[Boltzmann equation in PET-MAD, on a structure that the potential relaxed and DFT didn't] rocksaline MgMoN2, temperature: 300: average phonon thermal conductivity at 300 K from Boltzmann transport with an ML potential = 45.28 W/m-K, largest principal value of the lattice thermal conductivity tensor at 300 K (machine learning interatomic potential, phonon BTE) = 54.97 W/m-K, lattice thermal conductivity along the least conductive direction at 300 K (BTE, machine-learned potential) = 25.9 W/m-K, ratio of largest to smallest principal lattice thermal conductivity at 300 K from the phonon Boltzmann equation with a machine-learnt potential = 2.12, direction-averaged LTC in the isotopically pure limit at 300 K (MLP-based phonon BTE) = 55.84 W/m-K, average phonon linewidth-to-frequency ratio at 300 K from the Boltzmann transport equation with a machine-learned interatomic potential = 0.4 %
[Boltzmann equation in PET-OMAD (on a structure that the potential relaxed and DFT didn't)] BaSrBe4P4 [P4/mmm], temperature: 300: average phonon thermal conductivity at 300 K from Boltzmann transport with an ML potential = 4.50 W/m-K, largest principal value of the lattice thermal conductivity tensor at 300 K (machine learning interatomic potential, phonon BTE) = 5.90 W/m-K, direction-averaged LTC in the isotopically pure limit at 300 K (MLP-based phonon BTE) = 4.50 W/m-K, average phonon linewidth-to-frequency ratio at 300 K from the Boltzmann transport equation with a machine-learned interatomic potential = 2.6 %, phonon mean free path at 50% cumulative lattice thermal conductivity at 300 K (BTE, machine-learning potential) = 5.7 nm
[Boltzmann equation in PET-OMAD, on a structure that the potential relaxed and DFT didn't] Ca2AgReO6 [P21/c], temperature: 300: average phonon thermal conductivity at 300 K from Boltzmann transport with an ML potential = 1.10 W/m-K, largest principal value of the lattice thermal conductivity tensor at 300 K (machine learning interatomic potential, phonon BTE) = 1.30 W/m-K, lattice thermal conductivity along the least conductive direction at 300 K (BTE, machine-learned potential) = 0.98 W/m-K, ratio of largest to smallest principal lattice thermal conductivity at 300 K from the phonon Boltzmann equation with a machine-learnt potential = 1.32, direction-averaged LTC in the isotopically pure limit at 300 K (MLP-based phonon BTE) = 1.11 W/m-K, average phonon linewidth-to-frequency ratio at 300 K from the Boltzmann transport equation with a machine-learned interatomic potential = 7.9 %
[Boltzmann equation in PET-MAD, on a structure that the potential relaxed and DFT didn't] CaAl2S4 [I422], temperature: 300: average phonon thermal conductivity at 300 K from Boltzmann transport with an ML potential = 2.47 W/m-K, largest principal value of the lattice thermal conductivity tensor at 300 K (machine learning interatomic potential, phonon BTE) = 5.16 W/m-K, lattice thermal conductivity along the least conductive direction at 300 K (BTE, machine-learned potential) = 1.12 W/m-K, ratio of largest to smallest principal lattice thermal conductivity at 300 K from the phonon Boltzmann equation with a machine-learnt potential = 4.58, direction-averaged LTC in the isotopically pure limit at 300 K (MLP-based phonon BTE) = 2.48 W/m-K, average phonon linewidth-to-frequency ratio at 300 K from the Boltzmann transport equation with a machine-learned interatomic potential = 3.5 %
[Boltzmann equation in PET-MAD, on a structure that the potential relaxed and DFT didn't] AgY3SiSe7 [P63], temperature: 300: average phonon thermal conductivity at 300 K from Boltzmann transport with an ML potential = 1.10 W/m-K, largest principal value of the lattice thermal conductivity tensor at 300 K (machine learning interatomic potential, phonon BTE) = 1.53 W/m-K, lattice thermal conductivity along the least conductive direction at 300 K (BTE, machine-learned potential) = 0.89 W/m-K, ratio of largest to smallest principal lattice thermal conductivity at 300 K from the phonon Boltzmann equation with a machine-learnt potential = 1.72, direction-averaged LTC in the isotopically pure limit at 300 K (MLP-based phonon BTE) = 1.12 W/m-K, average phonon linewidth-to-frequency ratio at 300 K from the Boltzmann transport equation with a machine-learned interatomic potential = 2.5 %
[Boltzmann equation in PET-OMat, on a structure that the potential relaxed and DFT didn't] Cs2CuP [Cmcm], temperature: 300: average phonon thermal conductivity at 300 K from Boltzmann transport with an ML potential = 0.51 W/m-K, largest principal value of the lattice thermal conductivity tensor at 300 K (machine learning interatomic potential, phonon BTE) = 0.62 W/m-K, lattice thermal conductivity along the least conductive direction at 300 K (BTE, machine-learned potential) = 0.41 W/m-K, ratio of largest to smallest principal lattice thermal conductivity at 300 K from the phonon Boltzmann equation with a machine-learnt potential = 1.50, direction-averaged LTC in the isotopically pure limit at 300 K (MLP-based phonon BTE) = 0.51 W/m-K, average phonon linewidth-to-frequency ratio at 300 K from the Boltzmann transport equation with a machine-learned interatomic potential = 7.1 %
[Boltzmann equation in PET-MAD, on a structure that the potential relaxed and DFT didn't] AlTaO4 [Pbcn], temperature: 300: average phonon thermal conductivity at 300 K from Boltzmann transport with an ML potential = 10.82 W/m-K, largest principal value of the lattice thermal conductivity tensor at 300 K (machine learning interatomic potential, phonon BTE) = 13.47 W/m-K, lattice thermal conductivity along the least conductive direction at 300 K (BTE, machine-learned potential) = 7.32 W/m-K, ratio of largest to smallest principal lattice thermal conductivity at 300 K from the phonon Boltzmann equation with a machine-learnt potential = 1.84, direction-averaged LTC in the isotopically pure limit at 300 K (MLP-based phonon BTE) = 10.83 W/m-K, average phonon linewidth-to-frequency ratio at 300 K from the Boltzmann transport equation with a machine-learned interatomic potential = 1.3 % [observed: AlTaO4 (C2/m): thermal conductivity 3.9 W/(m K) (polycrystal, 94.5% dense, 298 K, laser flash with DSC heat capacity)]
[Boltzmann equation in PET-MAD, on a structure that the potential relaxed and DFT didn't] magnesium scandium sulfide [C2/m], temperature: 300: average phonon thermal conductivity at 300 K from Boltzmann transport with an ML potential = 4.02 W/m-K, largest principal value of the lattice thermal conductivity tensor at 300 K (machine learning interatomic potential, phonon BTE) = 6.03 W/m-K, lattice thermal conductivity along the least conductive direction at 300 K (BTE, machine-learned potential) = 1.89 W/m-K, ratio of largest to smallest principal lattice thermal conductivity at 300 K from the phonon Boltzmann equation with a machine-learnt potential = 3.19, direction-averaged LTC in the isotopically pure limit at 300 K (MLP-based phonon BTE) = 4.05 W/m-K, average phonon linewidth-to-frequency ratio at 300 K from the Boltzmann transport equation with a machine-learned interatomic potential = 1.6 %
[Boltzmann equation in PET-OMat, on a structure that the potential relaxed and DFT didn't] BaSmCuAs2 [P63mc], temperature: 300: average phonon thermal conductivity at 300 K from Boltzmann transport with an ML potential = 1.59 W/m-K, largest principal value of the lattice thermal conductivity tensor at 300 K (machine learning interatomic potential, phonon BTE) = 1.77 W/m-K, lattice thermal conductivity along the least conductive direction at 300 K (BTE, machine-learned potential) = 1.21 W/m-K, ratio of largest to smallest principal lattice thermal conductivity at 300 K from the phonon Boltzmann equation with a machine-learnt potential = 1.46, direction-averaged LTC in the isotopically pure limit at 300 K (MLP-based phonon BTE) = 1.60 W/m-K, average phonon linewidth-to-frequency ratio at 300 K from the Boltzmann transport equation with a machine-learned interatomic potential = 3.0 %
[Boltzmann equation in PET-MAD, on a structure that the potential relaxed and DFT didn't] Cs2Sr2BiAs [P4mm], temperature: 300: average phonon thermal conductivity at 300 K from Boltzmann transport with an ML potential = 0.85 W/m-K, largest principal value of the lattice thermal conductivity tensor at 300 K (machine learning interatomic potential, phonon BTE) = 1.04 W/m-K, lattice thermal conductivity along the least conductive direction at 300 K (BTE, machine-learned potential) = 0.48 W/m-K, ratio of largest to smallest principal lattice thermal conductivity at 300 K from the phonon Boltzmann equation with a machine-learnt potential = 2.16, direction-averaged LTC in the isotopically pure limit at 300 K (MLP-based phonon BTE) = 0.85 W/m-K, average phonon linewidth-to-frequency ratio at 300 K from the Boltzmann transport equation with a machine-learned interatomic potential = 2.7 %
[Boltzmann equation in PET-MAD, on a structure that the potential relaxed and DFT didn't] RbSbO2 [C2/c], temperature: 300: average phonon thermal conductivity at 300 K from Boltzmann transport with an ML potential = 1.37 W/m-K, largest principal value of the lattice thermal conductivity tensor at 300 K (machine learning interatomic potential, phonon BTE) = 2.59 W/m-K, lattice thermal conductivity along the least conductive direction at 300 K (BTE, machine-learned potential) = 0.49 W/m-K, ratio of largest to smallest principal lattice thermal conductivity at 300 K from the phonon Boltzmann equation with a machine-learnt potential = 5.26, direction-averaged LTC in the isotopically pure limit at 300 K (MLP-based phonon BTE) = 1.37 W/m-K, average phonon linewidth-to-frequency ratio at 300 K from the Boltzmann transport equation with a machine-learned interatomic potential = 5.3 %
[Boltzmann equation in PET-MAD, on a structure that the potential relaxed and DFT didn't] Ca2CdBr6 [P312], temperature: 300: average phonon thermal conductivity at 300 K from Boltzmann transport with an ML potential = 0.89 W/m-K, largest principal value of the lattice thermal conductivity tensor at 300 K (machine learning interatomic potential, phonon BTE) = 0.94 W/m-K, lattice thermal conductivity along the least conductive direction at 300 K (BTE, machine-learned potential) = 0.87 W/m-K, ratio of largest to smallest principal lattice thermal conductivity at 300 K from the phonon Boltzmann equation with a machine-learnt potential = 1.08, direction-averaged LTC in the isotopically pure limit at 300 K (MLP-based phonon BTE) = 0.89 W/m-K, average phonon linewidth-to-frequency ratio at 300 K from the Boltzmann transport equation with a machine-learned interatomic potential = 4.6 %
[Boltzmann equation in PET-MAD, on a structure that the potential relaxed and DFT didn't] CsZrBO4 [P-62m], temperature: 300: average phonon thermal conductivity at 300 K from Boltzmann transport with an ML potential = 4.29 W/m-K, largest principal value of the lattice thermal conductivity tensor at 300 K (machine learning interatomic potential, phonon BTE) = 6.82 W/m-K, lattice thermal conductivity along the least conductive direction at 300 K (BTE, machine-learned potential) = 3.02 W/m-K, ratio of largest to smallest principal lattice thermal conductivity at 300 K from the phonon Boltzmann equation with a machine-learnt potential = 2.26, direction-averaged LTC in the isotopically pure limit at 300 K (MLP-based phonon BTE) = 4.34 W/m-K, average phonon linewidth-to-frequency ratio at 300 K from the Boltzmann transport equation with a machine-learned interatomic potential = 2.1 %
[Boltzmann equation in PET-MAD, on a structure that the potential relaxed and DFT didn't] NaZnAs [F-43m], temperature: 300, grain: 50: average phonon thermal conductivity at 300 K from Boltzmann transport with an ML potential = 1.58 W/m-K, largest principal value of the lattice thermal conductivity tensor at 300 K (machine learning interatomic potential, phonon BTE) = 1.58 W/m-K, lattice thermal conductivity along the least conductive direction at 300 K (BTE, machine-learned potential) = 1.58 W/m-K, ratio of largest to smallest principal lattice thermal conductivity at 300 K from the phonon Boltzmann equation with a machine-learnt potential = 1.00, direction-averaged LTC in the isotopically pure limit at 300 K (MLP-based phonon BTE) = 1.59 W/m-K, average phonon linewidth-to-frequency ratio at 300 K from the Boltzmann transport equation with a machine-learned interatomic potential = 5.8 %
[Boltzmann equation in PET-MAD, on a structure that the potential relaxed and DFT didn't] Rb2LiCoF6 [P-3m1], temperature: 300: average phonon thermal conductivity at 300 K from Boltzmann transport with an ML potential = 1.76 W/m-K, largest principal value of the lattice thermal conductivity tensor at 300 K (machine learning interatomic potential, phonon BTE) = 2.64 W/m-K, lattice thermal conductivity along the least conductive direction at 300 K (BTE, machine-learned potential) = 1.31 W/m-K, ratio of largest to smallest principal lattice thermal conductivity at 300 K from the phonon Boltzmann equation with a machine-learnt potential = 2.01, direction-averaged LTC in the isotopically pure limit at 300 K (MLP-based phonon BTE) = 1.78 W/m-K, average phonon linewidth-to-frequency ratio at 300 K from the Boltzmann transport equation with a machine-learned interatomic potential = 3.9 %
[Boltzmann equation in PET-MAD (on a structure that the potential relaxed and DFT didn't)] ZrCl2 [P63/mmc], temperature: 300: average phonon thermal conductivity at 300 K from Boltzmann transport with an ML potential = 21.80 W/m-K, largest principal value of the lattice thermal conductivity tensor at 300 K (machine learning interatomic potential, phonon BTE) = 32.10 W/m-K, lattice thermal conductivity along the least conductive direction at 300 K (BTE, machine-learned potential) = 1.00 W/m-K, ratio of largest to smallest principal lattice thermal conductivity at 300 K from the phonon Boltzmann equation with a machine-learnt potential = 31.09, direction-averaged LTC in the isotopically pure limit at 300 K (MLP-based phonon BTE) = 24.00 W/m-K, average phonon linewidth-to-frequency ratio at 300 K from the Boltzmann transport equation with a machine-learned interatomic potential = 0.6 %
[Boltzmann equation in PET-OMAD, on a structure that the potential relaxed and DFT didn't] InGaO3 [R3c], temperature: 300: average phonon thermal conductivity at 300 K from Boltzmann transport with an ML potential = 9.63 W/m-K, largest principal value of the lattice thermal conductivity tensor at 300 K (machine learning interatomic potential, phonon BTE) = 9.72 W/m-K, lattice thermal conductivity along the least conductive direction at 300 K (BTE, machine-learned potential) = 9.59 W/m-K, ratio of largest to smallest principal lattice thermal conductivity at 300 K from the phonon Boltzmann equation with a machine-learnt potential = 1.01, direction-averaged LTC in the isotopically pure limit at 300 K (MLP-based phonon BTE) = 9.66 W/m-K, average phonon linewidth-to-frequency ratio at 300 K from the Boltzmann transport equation with a machine-learned interatomic potential = 2.3 %
[Boltzmann equation in PET-MAD, on a structure that the potential relaxed and DFT didn't] Ba2HgP2 [Ibam], temperature: 300: average phonon thermal conductivity at 300 K from Boltzmann transport with an ML potential = 0.67 W/m-K, largest principal value of the lattice thermal conductivity tensor at 300 K (machine learning interatomic potential, phonon BTE) = 0.78 W/m-K, lattice thermal conductivity along the least conductive direction at 300 K (BTE, machine-learned potential) = 0.62 W/m-K, ratio of largest to smallest principal lattice thermal conductivity at 300 K from the phonon Boltzmann equation with a machine-learnt potential = 1.25, direction-averaged LTC in the isotopically pure limit at 300 K (MLP-based phonon BTE) = 0.67 W/m-K, average phonon linewidth-to-frequency ratio at 300 K from the Boltzmann transport equation with a machine-learned interatomic potential = 6.1 %
[Boltzmann equation in PET-MAD, on a structure that the potential relaxed and DFT didn't] RbKO2 [C2/c], temperature: 300: average phonon thermal conductivity at 300 K from Boltzmann transport with an ML potential = 1.35 W/m-K, largest principal value of the lattice thermal conductivity tensor at 300 K (machine learning interatomic potential, phonon BTE) = 1.61 W/m-K, lattice thermal conductivity along the least conductive direction at 300 K (BTE, machine-learned potential) = 1.13 W/m-K, ratio of largest to smallest principal lattice thermal conductivity at 300 K from the phonon Boltzmann equation with a machine-learnt potential = 1.42, direction-averaged LTC in the isotopically pure limit at 300 K (MLP-based phonon BTE) = 1.36 W/m-K, average phonon linewidth-to-frequency ratio at 300 K from the Boltzmann transport equation with a machine-learned interatomic potential = 7.9 %
[Boltzmann equation in PET-MAD, on a structure that the potential relaxed and DFT didn't] NaMg2BiTe [P3m1], temperature: 300: average phonon thermal conductivity at 300 K from Boltzmann transport with an ML potential = 1.70 W/m-K, largest principal value of the lattice thermal conductivity tensor at 300 K (machine learning interatomic potential, phonon BTE) = 2.12 W/m-K, lattice thermal conductivity along the least conductive direction at 300 K (BTE, machine-learned potential) = 0.86 W/m-K, ratio of largest to smallest principal lattice thermal conductivity at 300 K from the phonon Boltzmann equation with a machine-learnt potential = 2.46, direction-averaged LTC in the isotopically pure limit at 300 K (MLP-based phonon BTE) = 1.72 W/m-K, average phonon linewidth-to-frequency ratio at 300 K from the Boltzmann transport equation with a machine-learned interatomic potential = 5.5 %